DFT results

Crystal, Space group, Case, Functional, Remark, Volume per atom [Å³/atom], observed
Zn2SnTe2Se2, P2, at p = 6 GPa, HISS, -, 25.5, -
LaCu, Pm-3m, -, r2SCAN meta-GGA, -, 24.3, -
TaAlF6, Fm-3m, -, HSE06 hybrid DFT, -, 24.0, -
Ga2Ti2Sn2O9, Pbam, -, r2SCAN meta-GGA, -, 13.1, -
Y3CuAl3Si2, P-62m, -, r2SCAN meta-GGA, -, 19.2, -
Pm2GaSbO7, Imma, -, r2SCAN meta-GGA, -, 12.7, -
Hf3TiC2Si2, P3m1, -, r2SCAN meta-GGA, -, 14.8, -
CaTi2O4-type Fe3O4, -, -, PET-OMat-S (machine-learned potential), not the ground state, 10.3, Fe3O4 (Fd-3m): volume = 10.57 Å³/atom (diffraction)
NaFeSe3, R-3, -, DFT (PBEsol), -, 20.8, -
BaPbSO6, P312, -, DFT (PBEsol), -, 14.5, -
NiAu2Bi4, R-3m, -, r2SCAN+rVV10, -, 24.8, -
Fe3RhPt6, P2_1/m, -, r2SCAN meta-GGA, -, 14.4, -